r²SCAN gives BaAlSiF (space group P4/nmm) (remark: without LO-TO splitting) a highest-frequency Γ mode without LO–TO splitting of 395 cm-1.
PET-OMAD-S (machine-learned potential) gives WIr5 (space group #65) (remark: without LO-TO splitting) a highest-frequency Γ mode without LO–TO splitting of 209 cm-1.
PET-OMat-S (machine-learned potential) gives Ag2In2Se3S (space group #6) (uniaxial strain ε = +1% along [010]) (remark: without LO-TO splitting) a highest-frequency Γ mode without LO–TO splitting of 315 cm-1.
EAM (force field) gives AgCu5 (space group Cmmm) (remark: without LO-TO splitting) a highest-frequency Γ mode without LO–TO splitting of 240 cm-1.
r²SCAN predicts that SrCeO3 (space group Pnma) (remark: without LO-TO splitting) has a highest-frequency Γ mode without LO–TO splitting of 657 cm-1.
GGA-PBEsol predicts that Al2ZnGeN4 (space group I-4) (remark: without LO-TO splitting) has a highest-frequency Γ mode without LO–TO splitting of 721 cm-1.
PET-OMat-S (machine-learned potential) gives Pt2Te2SeS (space group #6) (remark: without LO-TO splitting) a highest-frequency Γ mode without LO–TO splitting of 252 cm-1.
PET-OMat-S+D3(BJ) (machine-learned potential) predicts that La2SnI2 (space group #164) (remark: without LO-TO splitting) has a highest-frequency Γ mode without LO–TO splitting of 150 cm-1.
LDA predicts that YNiCu (space group #51) (remark: without LO-TO splitting) has a highest-frequency Γ mode without LO–TO splitting of 275 cm-1.
GGA-PBEsol gives In3Al4P4Bi3 (space group #160) (remark: without LO-TO splitting) a highest-frequency Γ mode without LO–TO splitting of 459 cm-1.
r2SCAN+U predicts that V3O5 (space group P2/c) (remark: without LO-TO splitting) has a highest-frequency Γ mode without LO–TO splitting of 745 cm-1.
GGA-PBEsol predicts that PtCuGaCd (space group #216) (remark: without LO-TO splitting) has a highest-frequency Γ mode without LO–TO splitting of 171 cm-1.
HSE predicts that ZnCd4S2Se3 (space group #160) (remark: without LO-TO splitting) has a highest-frequency Γ mode without LO–TO splitting of 296 cm-1.
HISS predicts that TaNb5S6 (space group #162) (remark: without LO-TO splitting) has a highest-frequency Γ mode without LO–TO splitting of 397 cm-1.
GGA-PBEsol predicts that TaPt6Pb (space group #123) (remark: without LO-TO splitting) has a highest-frequency Γ mode without LO–TO splitting of 177 cm-1.
PET-OMat-S (machine-learned potential) predicts that Ge3Si2C (space group P3m1) (remark: without LO-TO splitting) has a highest-frequency Γ mode without LO–TO splitting of 722 cm-1.
r²SCAN gives CdHg5Te6 (space group #156) (uniaxial strain ε = +0.8% along [0001]) (remark: without LO-TO splitting) a highest-frequency Γ mode without LO–TO splitting of 145 cm-1.
SevenNet-0 (machine-learned potential) gives NaRhF6 (space group #148) ((0001) biaxial strain, ε = -0.8%) (remark: doubtful: it relaxed to a cell whose proportions differ from the given one's by over 8%; without LO-TO splitting) a highest-frequency Γ mode without LO–TO splitting of 600 cm-1.
GGA-PBEsol gives Co4AgAl5 (space group #123) (remark: without LO-TO splitting) a highest-frequency Γ mode without LO–TO splitting of 409 cm-1.
r2SCAN+rVV10 predicts that Sr2NI (space group #166) (remark: without LO-TO splitting) has a highest-frequency Γ mode without LO–TO splitting of 359 cm-1.
PET-MAD-S 1.6 (machine-learned potential) predicts that M'-YTaO4 (space group P2/c) (+3% shear strain between [010] and [100]) (remark: without LO-TO splitting) has a highest-frequency Γ mode without LO–TO splitting of 801 cm-1. Experimentally, unstrained YTaO4 (M' (modified monoclinic), P2/c) has a highest zone-centre phonon of 818 cm⁻¹ (powder, Raman-active modes only, Raman spectroscopy).
PET-OMat-S (machine-learned potential) predicts that UNiP2 (space group P4/nmm) (remark: without LO-TO splitting) has a highest-frequency Γ mode without LO–TO splitting of 354 cm-1.
GGA-PBEsol gives chalcopyrite ZnSiN2 (remark: without LO-TO splitting) a highest-frequency Γ mode without LO–TO splitting of 879 cm-1.
rVV10 predicts that WMo3S8 (space group P-6m2) (remark: without LO-TO splitting) has a highest-frequency Γ mode without LO–TO splitting of 446 cm-1.
MACE-MPA-0+D3(BJ) (machine-learned potential) predicts that Cd5S3SeTe (space group #44) (remark: without LO-TO splitting) has a highest-frequency Γ mode without LO–TO splitting of 265 cm-1.
r²SCAN predicts that BaMgPH (space group #186) (remark: without LO-TO splitting) has a highest-frequency Γ mode without LO–TO splitting of 1187 cm-1.
GGA-PBEsol predicts that AgCuMgSnTe4 (space group I-4) (+2% uniaxial strain along [001], other dimensions held) (remark: without LO-TO splitting) has a highest-frequency Γ mode without LO–TO splitting of 247 cm-1.
r²SCAN gives FeB-type HfSi (space group Pnma) (at 2.5 GPa) (remark: without LO-TO splitting) a highest-frequency Γ mode without LO–TO splitting of 421 cm-1.
rVV10 predicts that CuAu-ordered CuAlSe2 (uniaxial strain ε = +1.6% along [110]) (remark: without LO-TO splitting) has a highest-frequency Γ mode without LO–TO splitting of 352 cm-1.
HSE gives Ca4N2ClI (space group #166) ((11-20) biaxial strain, ε = +2.4%) (remark: without LO-TO splitting) a highest-frequency Γ mode without LO–TO splitting of 486 cm-1.
GGA-PBEsol predicts that orthorhombic MgSiN2 (space group #33) (remark: without LO-TO splitting) has a highest-frequency Γ mode without LO–TO splitting of 946 cm-1. Experiment gives it a highest zone-centre phonon of 1026 cm⁻¹ (wurtzite-derived orthorhombic, powder, Raman).
PET-OMat-S (machine-learned potential) gives In4GaAs5 (space group #44) (remark: without LO-TO splitting) a highest-frequency Γ mode without LO–TO splitting of 228 cm-1. Experimentally, In0.8Ga0.2As (alloy, F-43m) has a highest zone-centre phonon of 250 cm⁻¹ (far-infrared reflectivity).